VMn2Cl6 [C2/m, no. 12]; r2SCAN+U+rVV10; formation energy relative to the convex hull: 0.0 meV per atom; theoretical density: 3.07 g cm⁻³
Ga3Os [P42/mnm, no. 136]; r2SCAN meta-GGA; formation energy relative to the convex hull: 0.0 meV per atom; cohesive energy of the solid: 4.45 eV atom⁻¹; theoretical density: 9.30 g cm⁻³; formation enthalpy with spin-orbit coupling: -0.283 eV atom⁻¹; vs expt.: formation enthalpy -110 kJ/mol, or -0.284 eV/atom (298 K, direct synthesis calorimetry)
NH4VO2(SO4)·3H2O [P21, no. 4]; r2SCAN+rVV10; formation energy relative to the convex hull: 10 meV per atom; cohesive energy of the solid: 4.10 eV atom⁻¹; theoretical density: 2.22 g cm⁻³
C12H8Cl2CuN4 [P21/c, no. 14]; r2SCAN+rVV10; formation energy relative to the convex hull: 309 meV per atom; cohesive energy of the solid: 5.09 eV atom⁻¹; theoretical density: 1.85 g cm⁻³
Na2YbWO8P [Ibca, no. 73]; r2SCAN meta-GGA; formation energy relative to the convex hull: 17 meV per atom; cohesive energy of the solid: 5.61 eV atom⁻¹; theoretical density: 5.08 g cm⁻³; formation enthalpy with spin-orbit coupling: -2.669 eV atom⁻¹
RePO5 [C2/c, no. 15]; r2SCAN meta-GGA; formation energy relative to the convex hull: 0.0 meV per atom; cohesive energy of the solid: 5.60 eV atom⁻¹; theoretical density: 4.82 g cm⁻³; formation enthalpy with spin-orbit coupling: -2.000 eV atom⁻¹
PuULa2N6 [P21/c, no. 14]; r2SCAN meta-GGA; formation energy relative to the convex hull: 31 meV per atom; cohesive energy of the solid: 6.02 eV atom⁻¹; theoretical density: 9.22 g cm⁻³; formation enthalpy with spin-orbit coupling: -1.551 eV atom⁻¹
C6H5AgN2O2S [P212121, no. 19]; r2SCAN+rVV10; formation energy relative to the convex hull: 267 meV per atom; cohesive energy of the solid: 4.86 eV atom⁻¹; theoretical density: 2.60 g cm⁻³
V3O8H [P21/m, no. 11]; r2SCAN+rVV10; formation energy relative to the convex hull: 27 meV per atom; cohesive energy of the solid: 5.63 eV atom⁻¹; theoretical density: 3.56 g cm⁻³
teschemacherite (NH4HCO3); r2SCAN+rVV10; formation energy relative to the convex hull: 0.0 meV per atom; cohesive energy of the solid: 4.24 eV atom⁻¹; theoretical density: 1.64 g cm⁻³; vs expt.: density 1.58 g/cm³ (289 K, specific gravity 60/60 F)
GaFeCl5 [C2/c, no. 15]; r2SCAN+U+rVV10; formation energy relative to the convex hull: 20 meV per atom; theoretical density: 2.85 g cm⁻³
MnHgCl4 [R-3m, no. 166]; r2SCAN+U+rVV10; formation energy relative to the convex hull: 22 meV per atom; theoretical density: 4.55 g cm⁻³; formation enthalpy with spin-orbit coupling: -1.174 eV atom⁻¹
Cd2LiK3H8 [P-3m1, no. 164]; r2SCAN meta-GGA; formation energy relative to the convex hull: 19 meV per atom; cohesive energy of the solid: 2.01 eV atom⁻¹; theoretical density: 2.66 g cm⁻³
VMnSbO6 [Pbcn, no. 60]; r2SCAN+U; formation energy relative to the convex hull: 0.0 meV per atom; theoretical density: 5.41 g cm⁻³; formation enthalpy with spin-orbit coupling: -2.070 eV atom⁻¹
K6OSe2 [P-3m1]; r2SCAN+rVV10; formation energy relative to the convex hull: 0.0 meV per atom; cohesive energy of the solid: 2.80 eV atom⁻¹; theoretical density: 2.71 g cm⁻³
AlSrLiSb2 [P3m1, no. 156]; r2SCAN+rVV10; formation energy relative to the convex hull: 41 meV per atom; cohesive energy of the solid: 3.34 eV atom⁻¹; theoretical density: 4.37 g cm⁻³; formation enthalpy with spin-orbit coupling: -0.756 eV atom⁻¹
lanthanum gallate [Imma, no. 74]; r2SCAN meta-GGA; formation energy relative to the convex hull: 0.0 meV per atom; cohesive energy of the solid: 6.02 eV atom⁻¹; theoretical density: 7.23 g cm⁻³; vs expt.: LaGaO3 (perovskite, Pnma): density 7.208 g/cm³ (from unit-cell volume)
Li2NpO4 [Imma]; r2SCAN meta-GGA; formation energy relative to the convex hull: 41 meV per atom; cohesive energy of the solid: 5.43 eV atom⁻¹; theoretical density: 6.26 g cm⁻³; formation enthalpy with spin-orbit coupling: -2.771 eV atom⁻¹; vs expt.: Li2NpO4 (phase not stated): formation enthalpy -1828.2 kJ/mol, or -2.7069 eV/atom (298.15 K)
ZnMn2F6 [Pnnm]; r2SCAN+U; formation energy relative to the convex hull: 32 meV per atom; theoretical density: 4.00 g cm⁻³
Ag2Rb3Cl5 [Immm, no. 71]; r2SCAN+rVV10; formation energy relative to the convex hull: 10 meV per atom; cohesive energy of the solid: 3.18 eV atom⁻¹; theoretical density: 3.98 g cm⁻³
CdLi2GeS4 [Pmn21, no. 31]; r2SCAN meta-GGA; formation energy relative to the convex hull: 0.0 meV per atom; cohesive energy of the solid: 3.49 eV atom⁻¹; theoretical density: 3.18 g cm⁻³
NaN3 [C2/m]; r2SCAN meta-GGA; formation energy relative to the convex hull: 0.0 meV per atom; cohesive energy of the solid: 3.99 eV atom⁻¹; theoretical density: 1.93 g cm⁻³; vs expt.: NaN3 (F5_1, trigonal, R-3m): density 1.846 g/cm³
Au2InGaO6 [C2/c]; r2SCAN meta-GGA; formation energy relative to the convex hull: 69 meV per atom; cohesive energy of the solid: 3.92 eV atom⁻¹; theoretical density: 9.40 g cm⁻³; formation enthalpy with spin-orbit coupling: -1.025 eV atom⁻¹
Cs2NiFeS4 [Fddd]; r2SCAN+rVV10; formation energy relative to the convex hull: 48 meV per atom; cohesive energy of the solid: 3.91 eV atom⁻¹; theoretical density: 3.74 g cm⁻³
VTl2LiBr6 [P-1, no. 2]; r2SCAN+U+rVV10; formation energy relative to the convex hull: 0.0 meV per atom; theoretical density: 5.56 g cm⁻³; formation enthalpy with spin-orbit coupling: -1.115 eV atom⁻¹
MgCu2Se2 [Pnnm, no. 58]; r2SCAN meta-GGA; formation energy relative to the convex hull: 79 meV per atom; cohesive energy of the solid: 3.52 eV atom⁻¹; theoretical density: 5.68 g cm⁻³
YCeCl5 [P21/m, no. 11]; r2SCAN+U; formation energy relative to the convex hull: 2 meV per atom; theoretical density: 3.66 g cm⁻³
Pb5GeCl12 [C2/m, no. 12]; r2SCAN+rVV10; formation energy relative to the convex hull: 98 meV per atom; cohesive energy of the solid: 3.24 eV atom⁻¹; theoretical density: 4.81 g cm⁻³; formation enthalpy with spin-orbit coupling: -1.194 eV atom⁻¹
OsURbO6 [Imma, no. 74]; r2SCAN meta-GGA; formation energy relative to the convex hull: 8 meV per atom; cohesive energy of the solid: 5.77 eV atom⁻¹; theoretical density: 6.74 g cm⁻³; formation enthalpy with spin-orbit coupling: -2.321 eV atom⁻¹
Li7Co3Mn2O12 [C2/m]; r2SCAN+U; formation energy relative to the convex hull: 1 meV per atom; theoretical density: 4.51 g cm⁻³
Pb2InPuBr8 [P2/m]; r2SCAN+rVV10; formation energy relative to the convex hull: 69 meV per atom; cohesive energy of the solid: 3.27 eV atom⁻¹; theoretical density: 5.35 g cm⁻³; formation enthalpy with spin-orbit coupling: -1.175 eV atom⁻¹
SnS2O6F2 [P21/c, no. 14]; r2SCAN+rVV10; formation energy relative to the convex hull: 47 meV per atom; cohesive energy of the solid: 4.20 eV atom⁻¹; theoretical density: 3.38 g cm⁻³; formation enthalpy with spin-orbit coupling: -1.610 eV atom⁻¹